Computed values

Calculations on rhombohedral MgIn2SiO6 (R-3) with RPA@r2SCAN yield a formation enthalpy of -2.35 eV per atom. Calculations on RbLiU2S5 (I4/mcm) (at 300 K) with r2SCAN yield a median free path of the heat carriers of 27 nm, a median heat-carrier speed of 2.0 km s⁻¹ and a τ_median of heat-conducting phonons of 14 ps. With PBEsol, we obtain for rhombohedral Zr3Bi2 (R-3m) an average DOS within approximately ±0.2 eV of the Fermi level of 0.703 states/eV per atom, a G_VRH of 15.56 GPa, a Young's modulus (Voigt–Reuss–Hill average) of 43.83 GPa, a C11 of 116.5 GPa, a C12 of 70.92 GPa and a C13 of 54.90 GPa. Calculations on trigonal Ga2AlN3 (P3m1) (+2% (0001) biaxial strain, out-of-plane dimension fixed) with HSE06 yield a calculated band gap of 3.56 eV. Measurements on Ga2AlN3 (alloy, P63mc) find a band gap of 4.09 eV (film, photoluminescence peak). Calculations on I4_1/amd WB(001) on top of Pmmm KAuO2(001) with r2SCAN+rVV10 with HSE06 band edges (remark: this method failed a lab check: a barrier's change between two metals on one substrate) yield a φBn of 2.01 eV and a φBp of 0.893 eV. Calculations on rhombohedral ordered Hg0.2Zn0.8S0.4Te0.6 (R3m) ((0001) biaxial strain, ε = -0.5%) with BEEF-vdW yield a strain energy per atom of 0.448 meV per atom and a half-trace of the in-plane stress tensor (compression negative) of -0.400 GPa. With HSE06, we obtain for hexagonal Mn4AuC2As (P-6m2) (remark: doubtful) a bulk modulus B of 88 GPa. With r2SCAN+U, we obtain for triclinic Sr4Cr3O9 (P1) a vibrational contribution to the free energy at 50 K of 60 meV per atom, a vibrational contribution to the free energy at 100 K of 58 meV per atom, a vibrational contribution to the free energy at 200 K of 48 meV per atom, a vibrational contribution to the free energy at 298 K of 30 meV per atom, a vibrational contribution to the free energy at 600 K of -62 meV per atom and a vibrational contribution to the free energy at 1000 K of -241 meV per atom.